Simulation summary

compound  symmetry  case  theory  remark  result  expt.
C14H10Br2CuN4  P21/c  -  r²SCAN+rVV10  -  elastic shear modulus 8.1 GPa; Young's modulus of elasticity 21.2 GPa; Poisson ratio (ν) 0.30; density ρ 2.26 g/cm3; bulk modulus of elasticity 14.1 GPa; Ranganathan–Ostoja-Starzewski anisotropy index 3.2  -
Y3RuSi3 (yttrium ruthenium silicide)  C2/m  -  r2SCAN  -  elastic stiffness C11 179 GPa; elastic stiffness C12 65.1 GPa; elastic stiffness C13 42.8 GPa; elastic stiffness C22 193 GPa; elastic stiffness C23 66.8 GPa; elastic stiffness C33 206 GPa  -
TlBa2LaSe4  P2/m  -  r²SCAN+rVV10  -  energy above the convex hull 56 meV/atom; atomisation energy per atom 4.70 eV atom⁻¹; density ρ 5.80 g/cm3; formation enthalpy with spin-orbit coupling -1.949 eV atom⁻¹  -
VCrB (vanadium chromium boride)  Pnma  -  r2SCAN  -  EFG V_zz (V) 0.74 ×10²¹ V/m²; EFG asymmetry parameter η at the V site 0.21; absolute value of the nuclear quadrupole coupling constant of vanadium 0.932 MHz; frequency of the uppermost V NQR line 0.199 MHz; EFG V_zz (Cr) 2.37 ×10²¹ V/m²; EFG asymmetry parameter η at the Cr site 0.68  -
Nb2V2Cr6CoNi  P2/m  -  r2SCAN  -  density ρ 7.799 g/cm3; ⟨d_NN⟩ 2.439 Å; a-axis lattice constant 4.886 Å; b lattice parameter 4.649 Å; c 6.736 Å; conventional unit cell angle β 93.52 degrees  -
KSc2F7 (potassium scandium fluoride)  Cmmm  Zr substitutional on Sc  r²SCAN with HSE06 band edges  -  number of unpaired electrons (q = +1) 0.00; number of unpaired electrons (q = 0) 1  -
Sr2EuPaO6 (strontium europium protactinium oxide)  C2/m  -  r2SCAN  -  electron m* at 14° relative to [10−1] 8.0 m0; m_e* along b 12 m0; electron m* at 21° relative to [101] 27 m0  -
Sn(IO3)4  P-1  Li interstitial  r²SCAN+rVV10 with HSE06 band edges  further charges may be stable  charge-state transition level (1+/0) referenced to the VBM 3.04 eV; charge-state transition level (1+/0) under the CBM 1.17 eV  -
Fe1.5Al2.5C3  R-3m  random substitutional alloy  r2SCAN  -  E_form 0.17 eV atom⁻¹  -
La3Zn2  I4/mmm  -  r2SCAN  -  avg. Bader charge (La) 0.81 e; avg. Bader charge (Zn) -1.22 e  -
TcHBrCl6  P1  -  r²SCAN+rVV10  -  energy above the convex hull 32 meV/atom; atomisation energy per atom 2.75 eV atom⁻¹; density ρ 2.77 g/cm3  -
lacunar spinel Nb4GaS8  -  at 4 GPa  TM  -  mean density of states in a window of roughly ±0.4 eV centred on E_F 0.478 states/eV per atom  -
Sr2Ca6SiGe3  Pm  -  PET-OMat-S+D3(BJ) (machine-learned potential)  -  E_form -0.62 eV atom⁻¹  -
AuSnPSe3  P-1  -  r²SCAN+rVV10  -  Se 4p orbital occupancy per atom 4.4; Se 4p-band center vs. VBM (occupied states) -3.34 eV  -
cubic SrSnO3  Pm-3m  -  r2SCAN  -  strongest IR peak position 703 1/cm; maximum IR mode intensity 1666 km/mol; total infrared absorption intensity 3749 km/mol; highest infrared-active longitudinal optical mode frequency 796 1/cm  -
LaIrF6  Fm-3m  -  r2SCAN  has imaginary modes  static dielectric constant κ 4.9  -
K3AsSe3  P213  -  r²SCAN+rVV10 shifted to the HSE06 gap  -  long-wavelength limit of the optical refractive index n_∞ 2.09; ε_∞ 4.36; refractive index at a wavelength of 589 nm 2.22; Abbe coefficient 9.2; direct absorption onset at α = 1 μm⁻¹ 3.01 eV; calculated absorption onset relative to the band gap 0.01 eV  -
orthorhombic CoB(110)/hexagonal Pr(0001)  -  -  r²SCAN+rVV10  -  work of separation per unit area 3.98 J/m2; shortest distance across the interface 2.70 Å; contact potential difference Φ(CoB) − Φ(Pr) 1.94 eV  -
CaFe2O4 (calcium iron oxide)  Cmcm  absolute temperature 600 K  r²SCAN+U  -  phonon frequency below which 50% of the heat is carried for a grain size of 100 nm 115 1/cm; phonon frequency below which 90% of the heat is carried for a grain size of 100 nm 324 1/cm  -
TiFeAs  P4/nmm  -  r2SCAN  -  average Bader volume of Ti 10.8 Å^3; average Bader volume of Fe 11.7 Å^3; average Bader volume of As 20.5 Å^3  -
Mg4SnSi (magnesium tin silicide)  R-3m  -  r2SCAN  -  EFG V_zz (Sn) 4.05 ×10²¹ V/m²; EFG asymmetry parameter η at the Sn site 0.00; EFG V_zz (Si) -1.08 ×10²¹ V/m²; EFG asymmetry parameter η at the Si site 0.00  -
Sn2S3 (tin sulfide)  P21/m  absolute temperature 300 K  r²SCAN+rVV10  -  κ_L along a in a single 100 nm grain 0.77 W/m·K; lattice thermal conductivity along the b axis within a single 100 nm grain 3.3 W/m·K; lattice thermal conductivity along the c axis within a single 100 nm grain 0.99 W/m·K  -
Ba3SrCu4O8 (barium strontium copper oxide)  Cm  ε_biax = +1% in the (010) plane  sX-LDA  -  calculated band gap E_g 0.00 eV  -
galena (PbS)  Fm-3m  -  PBEsol  -  Hill-averaged shear modulus G_H 33.10 GPa; modulus of elasticity (Hill average) 83.91 GPa; single-crystal elastic constant C11 148.7 GPa; single-crystal elastic constant C12 15.97 GPa; single-crystal elastic constant C44 19.94 GPa; Poisson's ratio (Voigt–Reuss–Hill average) 0.268  shear modulus = 32.6 GPa (galena, 293 K), Young's modulus = 84 GPa (cubic, polycrystal, 293 K), C11 = 126.1 GPa (rock salt, 300 K), C12 = 29.8 GPa (300 K), C44 = 23 GPa (300 K), Poisson's ratio = 0.27 (cubic, polycrystal, 293 K)